Simulation summary

Formula	Symmetry	Method	Result	measured
TlSrFe2Cl8	C2/m	r²SCAN+U+rVV10	net moment 0.8 μB/atom	-
ThCr2Si2-type LaIr2Si2	-	r2SCAN	volume 18 Å³/atom	volume = 17.18 Å³/atom (diffraction)